| formula | symmetry | method | remark | magnetization M [μB per atom] | measured |
|---|---|---|---|---|---|
| Sr2Ni2GeN | No. 71 | DFT (r2SCAN) | the magnetic order is undecided | 0.2 | - |
| SnF4 | No. 127 | r2SCAN+rVV10 | - | 0.0 | - |
| CoMnO3(OH) | No. 6 | r2SCAN+rVV10 | - | 0.0 | - |
| NaFeO2 | No. 14 | r2SCAN+U | - | 0.0 | NaFeO2 (R-3m): saturation moment per atom = 1.25 μB (in a saturating field, pulsed-field magnetization to 25 T) |
| Ba3MgGeN4 | No. 52 | DFT (r2SCAN) | - | 0.0 | - |
| chalcopyrite ZnSiAs2 | - | HSE06+D3 | - | 0.0 | - |
| SrLa3Si4 | No. 38 | DFT (PBEsol) | - | 0.0 | - |
| TlSeH | No. 36 | DFT (r2SCAN) | - | 0.0 | - |
| RbGeF3 | No. 38 | DFT (r2SCAN) | - | 0.0 | - |
| RbDySe2 | No. 166 | DFT (r2SCAN) | 4f moments left out | 0.0 | - |
| CaMgCd | P4/nmm | DFT (PBEsol) | - | 0.0 | - |
| CaGaCl3 | No. 161 | DFT (r2SCAN) | - | 0.0 | - |
| ScSnB2 | P3m1 | DFT (r2SCAN) | - | 0.0 | - |
| Na2TiTeO6 | R-3 | r2SCANh | - | 0.0 | - |
| BaNi2PtO6 | No. 149 | PBE+U | the magnetic order is undecided | 0.2 | - |
| K4MgCdO4 | No. 5 | DFT (r2SCAN) | - | 0.0 | - |
| Ni9Si4B2 | No. 121 | DFT (r2SCAN) | - | 0.0 | - |
| CaLaOs4Si4 | No. 123 | r2SCAN+rVV10 | - | 0.0 | - |
| CaZrGeO5 | C2/c | DFT (PBE) | - | 0.0 | - |
| α-AlF3 | R-3c | DFT (PBE) | - | 0.0 | - |
| AlNbO4 | No. 36 | DFT (r2SCAN) | - | 0.0 | - |
| Na2ZrGe2O7 | No. 2 | DFT (r2SCAN) | - | 0.0 | - |
| ThMnSiN | P4/nmm | r2SCAN+rVV10 | - | 0.0 | - |
| CsCu2S2 | P4/mbm | r2SCAN+rVV10 | - | 0.0 | - |